Calculated properties

Within DFT-r2SCAN, Sc3BeC (Pm-3m) is found to have a density of 2.92 g/cm³, an energy above competing phases of 109 meV/atom, a cohesive energy of 4.99 eV/atom and a states at Fermi level of 0.59 per eV per atom.

Within DFT-HSE06, Hf1 O6 Ta1 Y1 (P21/c, #14) is found to have a volume of 12.5 Å³/atom.

Ga1 Li1 O6 Pd2 (C2/m, #12) was studied in DFT-r2SCAN, where its density equals 5.61 g/cm³ and its cohesive energy equals 4.11 eV/atom.

Within DFT-PBE, cubic WO3 is found to have a calculated smallest direct gap of 1.647 eV. In experiments on WO3 (P21/c), the smallest direct gap is 3.5 eV (direct optical gap, photoelectrochemical).

Within DFT-r2SCAN, Mg2NiIrO6 (R3) is found to have a net moment of 0.10 μB/atom.

B2 K2 O13 S3 (P1, #1) was studied in DFT-r2SCAN, where its volume equals 15.6 Å³/atom.

Within DFT-PBEsol, C15 CaAl2 (+3% isotropic strain within the (001) plane) is found to have a density of 2.387 g/cm³, a mean distance to the nearest neighbour of 2.978 Å, a shortest distance from Ca to its first shell of neighbours of 3.273 Å, a longest distance from Ca to its first shell of neighbours of 3.491 Å and a strain normal to the (001) plane of -1.330 %. Measurements on unstrained CaAl2 (Fd-3m) find a density of 2.405 g/cm³ (X-ray density).

Within DFT-r2SCAN, Li2MoO4 (P-1) is found to have a density of 3.08 g/cm³, an energy above competing phases of 21 meV/atom and a cohesive energy of 5.18 eV/atom. In the lab, Li2MoO4 (R-3) shows a density of 3.03 g/cm³ (single crystal).

K2 O9 V4 (I-4, #82) was studied in r2SCAN+U, where its calculated least direct gap equals 1.82 eV.

Within r2SCAN+rVV10, Ca1 Lu2 Po4 (P2/m, #10) is found to have a net moment of 0.00 μB/atom.

Within DFT-r2SCAN, Cr1 Sb1 (P4/nmm, #129) is found to have a largest atomic moment of 3.40 μB, a magnetisation of 0.00 T, a size of the spin polarisation at Fermi level of 0.0 % and a lead of parallel spins over the best other order of -8 meV per magnetic atom. In experiments on Cr1 Sb1 (hexagonal, P63/mmc), the ordered moment is 2.7 μB (for Cr, neutron diffraction).

Within DFT-PBEsol, B1 Ni1 (Cmcm, #63) (-3.6% isotropic strain within the (100) plane) is found to have an electron-phonon coupling constant λ of 0.210 and an electrons' mean free path at 300 K of 13.18 nm.

MgAl2Te2Se2 (R-3m) was studied in r2SCAN+rVV10, where its density equals 4.20 g/cm³, its energy above competing phases equals -9 meV/atom and its cohesive energy equals 3.75 eV/atom.

F3 Pb1 Rb1 (R3c, #161) was studied in DFT-r2SCAN, where its density equals 5.66 g/cm³, its energy above competing phases equals 15 meV/atom and its cohesive energy equals 3.93 eV/atom.

S1 Se2 Ta1 (P21/m, #11) was studied in r2SCAN+rVV10, where its density equals 7.60 g/cm³, its energy above competing phases equals 31 meV/atom, its cohesive energy equals 5.01 eV/atom and its states at Fermi level equals 0.25 per eV per atom.

Within DFT-r2SCAN, Co2PdPt2 (P41212) is found to have a density of 14.92 g/cm³, an energy above competing phases of 58 meV/atom, a cohesive energy of 5.05 eV/atom and a states at Fermi level of 0.94 per eV per atom.

Within PET-OMat-S (machine-learned potential), Br1 Ni2 P1 (P-4m2, #115) (remark: without LO-TO splitting) is found to have a top optical phonon of 460 cm-1.

Within vdW-DF-C09, a sheet of ZrSSe (P3m1) (2 layers) is found to have a cleavage energy of 0.46 J/m2.

Within DFT (LDA), As1 Nb1 (P-6m2, #187) is found to have a density of states within about 0.2 eV of the Fermi level of 0.205 states/eV per atom, a mean Fermi velocity of 3.342 10⁵ m/s, a shear modulus (Hill average) of 110.3 GPa, a Young's modulus (Hill average) of 275.6 GPa, an elastic constant C11 of 253.8 GPa and an elastic constant C12 of 106.2 GPa.

Within r2SCAN+rVV10, Cs2 S1 (Fm-3m, #225) (spin-restricted) is found to have a volume of 43.8 Å³/atom. Measurements on Cs2 S1 (Pnma) find a volume of 39.93 Å³/atom (diffraction).

Cs1 Cu2 S4 V1 (Ama2, #40) was studied in DFT-PBE, where its density equals 3.62 g/cm³ and its cohesive energy equals 4.04 eV/atom.

TlMnCrSe3 (Cmcm) was studied in DFT-r2SCAN, where its largest atomic moment equals 3.99 μB, its magnetisation equals 0.00 T, its size of the spin polarisation at Fermi level equals 0.0 % and its lead of parallel spins over the best other order equals -85 meV per magnetic atom.

Within DFT-PBE, Al2 In1 N2 Sb1 (I-4m2, #119) is found to have an energy of formation of -0.13 eV/atom.

AgCoCl3 (C2221) was studied in r2SCAN+rVV10, where its calculated band gap equals 2.00 eV.